Calculated properties

Within r2SCAN meta-GGA, NbV₂Pt₈ [C2/m] is found to have a principal component of the electric field gradient at the niobium site of -1.62 ×10²¹ V/m², an asymmetry parameter η of the Nb EFG tensor of 0.33, a modulus of the niobium nuclear quadrupole coupling e²Qq/h of 12.5 MHz, a highest-frequency Nb NQR line of 2.07 MHz and a principal component of the electric field gradient at the vanadium site of -1.11 ×10²¹ V/m².

Si0.53Ba0.31B0.16O0.84N0.51 glass was studied in r²SCAN+rVV10 (remark: a learned potential made the glass), where its dielectric constant (electronic part) equals 3.10 and its static dielectric constant equals 9.81.

Within DFT-LDA, NaCdAs [P-6m2] is found to have a min. optical phonon freq. at Γ (imag. as negative) of 21.63 cm^-1.

Within r2SCAN meta-GGA, Ba₂Au₂Zn₁₅ [R-3m] is found to have a computed E_g^SOC of 0.00 eV.

Hf₂AlSi₃ [Amm2] was studied in r2SCAN meta-GGA, where its electronic DOS at the Fermi energy equals 0.24 per eV per atom.

SrAg₂InS₄ [I-42m] was studied in r2SCAN meta-GGA, where its electronic DOS at the Fermi energy equals 0.26 per eV per atom.

Within r²SCAN+rVV10, NbTe₂ [Fmm2] is found to have an average volume per atom of 28.1 Å³ per atom. When NbTe2 (C2/m) is measured, the volume is 26.20 Å³/atom (diffraction).

The complex formed by As at the Si position and Cl at the C position in 4H-SiC was studied in HSE06 hybrid DFT, where its net magnetic moment of the defect with charge +3 equals 1 Bohr magnetons, its net magnetic moment of the defect with charge +2 equals 0 Bohr magnetons, its net magnetic moment of the defect with charge +1 equals 1 Bohr magnetons, its net magnetic moment of the defect with charge 0 equals 0 Bohr magnetons and its net magnetic moment of the defect with charge -1 equals 1 Bohr magnetons.